Simulation summary

| Formula | Space group | System | Functional | Remark | Calculated bandgap energy [eV] | measured |
|---|---|---|---|---|---|---|
| Ga4Se3STe2 | #8 | - | DFT-LDA | - | 1.4 | - |
| Ta15Ru | #221 | - | LAK | - | 0.0 | - |
| Ba2AgWO6 | #12 | - | r²SCAN | - | 0.6 | - |
| Rb2CoPd2S4 | Fmmm | - | HSE | - | 1.9 | - |
| ZnCdHgAsI3 | #6 | - | r²SCAN+D3(BJ) | - | 1.2 | - |
| Bi3(TeO6)(BO3) | P63 | - | r²SCANh | - | 4.0 | - |
| Cu2CdSiS4 | #31 | uniaxial strain ∥ [010]: +0.75% | M05-2X | - | 5.1 | unstrained Cu2CdSiS4 (wurtz-stannite, Pmn21): band gap 2.45 eV (300 K, indirect) |
| RbAlF4 | #127 | - | HSE | - | 9.5 | - |
| PtP2O7 | #2 | - | HSE | - | 3.3 | - |
| ZnY2 | #123 | - | HSE | - | 0.0 | - |
| ordered In0.75Al0.25P | #121 | - | HSE | - | 2.0 | In0.75Al0.25P (alloy, P63mc): band gap 2.05 eV (nanostructure, 300 K, cathodoluminescence) |
| Na4AgTeO6 | C2/c | - | r²SCAN | - | 0.7 | - |
| Cr(BF4)Cl | C2/m | - | r²SCAN+U+rVV10 | - | 2.5 | - |
| In2V0.5Ti0.5O5 | #62 | configurationally random alloy | HSE | - | 2.1 | - |
| Ce3Ga | #221 | - | r²SCAN | - | 0.0 | - |
| SrAg5Zn2 | #71 | - | r²SCAN | - | 0.0 | - |
| KCd2F5 | #71 | - | r²SCAN | - | 4.0 | - |
| ZrRhPdPt | Pmmm | - | DFT-LDA | - | 0.0 | - |
| Rb2PbBr3Cl | Immm | - | HSE | - | 2.9 | - |
| W2TeSeS2 | #38 | - | DD-r²SCANH with spin-orbit coupling | - | 1.2 | - |
| C17H22B10 | P-1 | at 0.5 GPa | HSE06+D3 | - | 2.7 | - |
| WOBr4 | I4 | - | HSE | - | 1.8 | - |
| Cd2Hg2STe3 | R3m | (11-20) surface, 11.2 Å film | HSE | - | 1.3 | - |
| skutterudite BaRu4Sb12 | - | - | r²SCAN | - | 0.0 | band gap 0 eV (filled skutterudite, a metal, no gap) |
| Mg2Al3 | R-3m | - | r²SCAN | - | 0.0 | - |
| Cu2HfTe3 | #12 | - | HSE | without spin-orbit coupling | 0.3 | - |
| VFeIr2 | #123 | - | r²SCAN | - | 0.0 | - |
| VTaCSe2 | P3m1 | - | rVV10 | - | 0.0 | - |
| Cu2CdGeS4 | #40 | - | PBEsol+D3(BJ) | - | 0.0 | Cu2CdGeS4 (orthorhombic wurtzite-like, Pmn21): band gap 2.05 eV (quoted from earlier experiment) |
| TaVMoRu | P4mm | +0.5% biaxial strain in the (100) plane | GGA-PBEsol | - | 0.0 | - |
| Ca2PdO4 | #65 | - | HSE | - | 2.9 | - |
| NaNiCl3 | #148 | - | WC | - | 1.1 | - |